monoclinic Sc₆SnGe₂Te₃ (C2/m); r²SCAN; energy of formation -1.12 eV/atom
monoclinic Zr₂Co₂Cu intermetallic (C2/c); r²SCAN; energy of formation -0.15 eV/atom
WMo2Cl12 (P-31m); r²SCAN+U+rVV10; energy of formation -1.12 eV/atom
tetragonal ZnSiP₂ (P4̄m2); r²SCAN; energy of formation -0.36 eV/atom; vs measured: ZnSiP2 (I-42d): formation enthalpy = -123.9 kJ/mol, or -0.321 eV/atom
tetragonal TaRh₄Al₅ intermetallic (P4/mmm); r²SCAN; energy of formation -0.98 eV/atom
tetragonal Rb₂HfClBr₅ (I4mm); HSE06; energy of formation -1.90 eV/atom
orthorhombic RhCu₆Au₂ intermetallic (Amm2); r²SCAN; energy of formation 0.05 eV/atom
Heusler Co₂FeGe (Fm3̄m); r²SCAN; energy of formation -0.20 eV/atom; vs measured: formation enthalpy = -46 kJ/mol (at 298 K, by direct synthesis calorimetry)